{"formula": "Ba2ScPaS6", "sg": "P21/c", "xc": "r2SCAN+rVV10", "per-atom electron population of the occupied S(3p) states": 4.8, "normalized first moment of the occupied S 3p projected density of states about the VBM [eV]": -1.62}
{"formula": "amorphous Si0.53Al0.47O1.177N0.392", "xc": "r2SCAN+rVV10", "remark": "a learned potential made the glass", "density ρ [g/cm3]": 2.822, "Young's modulus E [GPa]": 141.499, "average cation coordination": 4.174, "bond length (mean) [Å]": 1.744, "formation energy per atom [eV/atom]": -2.528}
{"formula": "orthorhombic SrIn2Se2S2", "sg": "Cccm, no. 66", "case": "p-type transport", "xc": "HSE06 + spin-orbit coupling", "thermoelectric power at 300 K and a carrier density of 1e+18 cm⁻³ [uV/K]": 582, "thermoelectric power at 300 K and a carrier density of 1e+19 cm⁻³ [uV/K]": 385, "thermoelectric power at 300 K and a carrier density of 1e+20 cm⁻³ [uV/K]": 199, "thermoelectric power at 300 K and a carrier density of 1e+21 cm⁻³ [uV/K]": 64}
{"formula": "amorphous W25O75 (at.%)", "case": "interstitial fluorine (F_i)", "xc": "HSE06", "remark": "this method missed its lab check; a learned potential made the glass", "standard deviation of the site distribution of vertical levels for the 0 to -1 transition, referenced to the valence band top [eV]": 0.25}
{"formula": "TaTiAl10", "sg": "R-3", "xc": "r²SCAN", "mean density of states in a window of roughly ±0.4 eV centred on EF [states/eV per atom]": 0.421}
{"formula": "monoclinic TlCo3O6", "sg": "C2/m, no. 12", "xc": "r2SCAN+U", "principal component of the electric field gradient at the thallium site [×10²¹ V/m²]": -22.7, "EFG asymmetry parameter η at the Tl site": 0.36}
{"formula": "monoclinic SrMnBi2", "sg": "C2, no. 5", "case": "neutral manganese monovacancy (V_Mn) (site 2 of 2), 32-atom cell", "xc": "r²SCAN", "remark": "doubtful: the moment doesn't fit the electron count, so bands are partly filled on this k-mesh", "net spin magnetic moment per cell [μ_B]": 3.522, "largest on-site spin moment [μ_B]": 4.072}
{"formula": "Fm-3m Co2FeAl(110) on R-3m Ba3As2O8(01-12)", "xc": "r2SCAN+rVV10 with HSE06 band edges", "remark": "this method failed a lab check: a barrier's change between two metals on one substrate", "electron injection barrier [eV]": 1.88, "hole injection barrier [eV]": 4.39}
{"formula": "BaCu2GeSeS3", "sg": "P1", "xc": "r²SCAN", "remark": "signs depend on the cell's orientation", "second-order non-linear optical coefficient d11 [pm/V]": -42.4, "second-order non-linear optical coefficient d23 [pm/V]": 37.7, "second-order non-linear optical coefficient d12 [pm/V]": 15.2, "second-order non-linear optical coefficient d32 [pm/V]": 13.8, "second-order non-linear optical coefficient d13 [pm/V]": 13.7, "second-order non-linear optical coefficient d16 [pm/V]": -11.9}
{"formula": "cubic potassium hexafluorotantalate", "sg": "Fm-3m, no. 225", "xc": "GGA-PBEsol", "lowest ω_opt(Γ) (< 0 if imaginary) [cm⁻¹]": 15.82, "orientationally averaged electronic relative permittivity εr,∞": 1.742, "polarization-averaged long-wavelength refractive index": 1.320, "Δn (ne − no)": 0.000}
{"formula": "cubic Cs2NaVCl6", "sg": "Fm-3m, no. 225", "xc": "r2SCAN+U+rVV10", "opposite-spin valence band edge below the VBM [eV]": 0.79, "energy separation between the spin-up and spin-down conduction band minima [eV]": 1.18}
{"formula": "hexagonal MgV2Se3", "sg": "P63/mcm, no. 193", "xc": "r2SCAN+rVV10", "ΔEf [eV/atom]": -1.18}
{"formula": "NbCu5", "sg": "Cmmm", "xc": "GGA-PBEsol", "average volume per atom [A^3/atom]": 12.5}
{"formula": "Pm-3m SmRh(100) on I4/mmm Ba4Sb2O(001)", "xc": "r2SCAN+rVV10", "shortest nearest-neighbour distance across the interface [Å]": 2.63, "interface dipole (ID) [eV]": 1.47}
{"formula": "SrYCuSeTe2", "sg": "Cmcm", "xc": "rSCAN", "remark": "doubtful: it includes the strain energy of another functional's geometry", "ΔEf [eV/atom]": -1.53}
{"formula": "Ba4PbCl10", "sg": "R-3m", "xc": "r2SCAN+rVV10", "Pb–Cl nearest-neighbor distance [Å]": 2.96, "Ba–Cl nearest-neighbor distance [Å]": 3.14}
{"formula": "Hf2Ni4ZnGa", "sg": "P-3m1", "xc": "r²SCAN", "Ni–Ga nearest-neighbor distance [Å]": 2.43, "Ni–Zn nearest-neighbor distance [Å]": 2.43, "Hf–Ni nearest-neighbor distance [Å]": 2.66}
{"formula": "tetragonal SrAgAu2Zn", "sg": "I-4m2, no. 119", "xc": "r²SCAN", "interband imaginary permittivity ε″ at 3 eV": 4.3, "interband imaginary permittivity ε″ at 5 eV": 4.8}
{"formula": "defect chalcopyrite mercury indium selenide", "xc": "vdW-DF3-opt2", "cell length a [Å]": 5.881, "c-axis length [Å]": 11.630, "expt.": "a = 5.764, c = 11.8 Å"}
{"formula": "Ag2MgSnS4", "sg": "I-4", "case": "Mn on Sn's site", "xc": "r2SCAN with HSE06 band edges", "remark": "further charges may be stable", "(0/+) defect level above the top of the valence band [eV]": 0.49, "(0/+) defect level below the bottom of the conduction band [eV]": 1.43, "(-/0) defect level above the top of the valence band [eV]": 1.09, "(-/0) defect level below the bottom of the conduction band [eV]": 0.84, "(2-/-) defect level above the top of the valence band [eV]": 1.69, "(2-/-) defect level below the bottom of the conduction band [eV]": 0.24}
{"formula": "Sr3Al2P4", "sg": "C2/c", "xc": "r²SCAN", "electronic contribution to the dielectric constant from r2SCAN": 7.27}
{"formula": "amorphous (ZnO)0.656(SnO2)0.318(In2O3)0.026", "xc": "r2SCAN+rVV10", "remark": "a learned potential made the glass", "amorphous limit of thermal conductivity (Cahill–Pohl) at 300 K [W/(m·K)]": 0.97, "κ_min (Cahill-Pohl, high-T limit) [W/(m·K)]": 1.1, "longitudinal sound speed cL [km/s]": 5.30, "transverse sound velocity [km/s]": 2.62}
{"formula": "amorphous Sb18Se82", "xc": "r2SCAN+rVV10", "remark": "a learned potential made the glass", "specific heat capacity in the harmonic approximation at 500 K [kJ/(kg K)]": 0.284, "specific heat capacity in the harmonic approximation at 600 K [kJ/(kg K)]": 0.285}
{"formula": "orthorhombic CaLaSi3", "sg": "Cmcm, no. 63", "xc": "r²SCAN", "remark": "metallic, and in good metals electrons carry most of the heat", "B/G": 1.52, "speed of longitudinal sound waves [km/s]": 5.93, "transverse elastic wave velocity vt [km/s]": 3.51, "average elastic wave velocity vm [km/s]": 3.89, "θ_Debye [K]": 410, "minimum lattice thermal conductivity [W/(m·K)]": 0.91}
{"formula": "Na4Ga3Ge3O12Cl sodalite", "case": "at 300 K", "xc": "r²SCAN", "cubic anharmonic force as a percentage of the harmonic force at classical thermal displacements": 17, "Γ_4ph as a percentage of Γ_total for heat-carrying phonons": 11, "percent of lattice heat conduction due to interband phonon tunneling": 11}
{"formula": "hexagonal Na5AgAs2", "sg": "P63/mmc, no. 194", "xc": "r2SCAN+rVV10", "average volume per atom [A^3/atom]": 24.7}
{"formula": "tetragonal Mg2Pd9Au", "sg": "P4/mmm, no. 123", "xc": "r²SCAN", "DOS(EF) (with SOC) [per eV per atom]": 0.89}
{"formula": "trigonal Cd4Hg2STe5", "sg": "P3m1, no. 156", "xc": "HSE06", "ΔEf [eV/atom]": -0.46}
{"formula": "orthorhombic strontium molybdate", "sg": "Cmcm, no. 63", "xc": "r²SCAN", "average electron effective mass [mₑ]": 1.70}
{"formula": "tetragonal Ag2CdO4", "sg": "I41/amd, no. 141", "case": "at 600 K", "xc": "r²SCAN", "Λ_median of heat-carrying phonons [nm]": 12, "median vg of heat-carrying phonons [km/s]": 3.5, "median lifetime of heat-carrying phonons [ps]": 2.6}
{"formula": "zircon-type ZrSiO4", "case": "niobium incorporated on the zirconium sublattice (Nb_Zr)", "xc": "HSE06", "(0/+) defect level above the top of the valence band [eV]": 3.60, "(0/+) defect level below the bottom of the conduction band [eV]": 2.84}
{"formula": "orthorhombic La2(HPO3)3", "sg": "Pnma, no. 62", "xc": "a fit to the RPA's screening (on r2SCAN's bands)", "screening parameter μ [Å⁻¹]": 1.37}